First-principles data

[r2SCAN+rVV10] PbCu2O2 (lead copper oxide) in #15: density = 8.31 g/cc, decomposition energy ΔEd (compound minus competing phases) = 14 meV atom⁻¹, cohesive energy = 4.22 eV per atom
[PBEsol] TiFe in Pm-3m: density = 6.962 g/cc, mean nearest-neighbour (NN) spacing = 2.523 angstrom, unit-cell parameter a = 2.914 angstrom, mean distance between the iron site and the 8 closest atoms = 2.523 angstrom [measured: density = 6.5 g/cm³ (CsCl type), a = 2.977 Å (CsCl structure, 298 K)]
[r2SCAN+U] nickel(II) molybdate (NiMoO4) in #63: maximum local magnetic moment = 1.70 μB, magnetic polarization J = 0.00 T, energy advantage of parallel spin alignment over the best alternative arrangement = -3 meV per magnetic atom [measured: NiMoO4 (C2/m): ordered moment = 1.62 μB (for Ni, 1.5 K, neutron powder diffraction)]
[PBEsol] GaAl2N3 in P3m1: mean atomic volume = 11 Å³/atom
[PET-OMAD-S+D3(BJ) (machine-learned potential)] MgCdS2 (magnesium cadmium sulfide) in #156: mean atomic volume = 23 Å³/atom
[LDA] GaAl2P3 (gallium aluminum phosphide) in #44, (010) slab, thickness t = 5.8 Å: conduction band minimum below the vacuum level = 5.1 eV
[r2SCAN+D4] ZrO4H4 in #65: net magnetization = 0.0 μB/atom
[PBEsol] ScInN2 (scandium indium nitride) in #123, (001)-plane biaxial strain: -3%: unit-cell parameter a = 3.117 angstrom, lattice constant c = 4.721 angstrom, density = 6.798 g/cc, mean nearest-neighbour (NN) spacing = 2.204 angstrom, minimum distance from N to its nearest neighbors = 2.204 angstrom, longest N bond length in the first coordination shell = 2.361 angstrom
[r2SCAN] CoRuBe6 intermetallic in #123: density = 5.04 g/cc, decomposition energy ΔEd (compound minus competing phases) = 139 meV atom⁻¹, cohesive energy = 4.40 eV per atom, DOS at the Fermi level = 0.34 per eV per atom
[r2SCAN] TaNbC2 (tantalum niobium carbide) in #187 (remark: without LO-TO splitting): ω_max(Γ) = 670 cm-1
[r2SCAN] CrB-type IrTh: density = 15.02 g/cc, decomposition energy ΔEd (compound minus competing phases) = -181 meV atom⁻¹, cohesive energy = 7.62 eV per atom, DOS at the Fermi level = 0.59 per eV per atom
[LDA] diamond-cubic germanium: density of electronic states g(E) within roughly 0.4 eV on either side of the Fermi level = 0.038 states/eV per atom, Voigt–Reuss–Hill shear modulus = 50.14 GPa, Young's modulus (Voigt–Reuss–Hill average) = 122.1 GPa, stiffness matrix element C11 = 121.5 GPa, stiffness matrix element C12 = 47.50 GPa, stiffness matrix element C44 = 61.48 GPa [measured: shear modulus = 52 GPa (300 K), Young's modulus = 141 GPa (single crystal), C11 = 128.9 GPa (single crystal, 298 K), C12 = 49.23 GPa, C44 = 66.7 GPa (diamond, 298 K)]
[rSCAN] wurtzite InN in P63mc, -1.6% biaxial strain in the (0001) plane (remark: doubtful: the gap is so narrow that the bands may be crossed or inverted): theoretical lowest direct bandgap = 0.067 eV [measured: unstrained InN (P63mc): band gap = 0.7 eV (photoluminescence)]
[time-dependent LDA] Ru2Rh intermetallic in #63: TDDFT principal electron energy-loss peak position = 30.7 eV
[r2SCAN+rVV10] NiZrF6 in R-3: theoretical electronic band gap = 3.6 eV
[HSE06] hafnon (hafnium orthosilicate): static relative permittivity = 11 [measured: static permittivity = 9.71 (powder, LCR meter at 1 MHz)]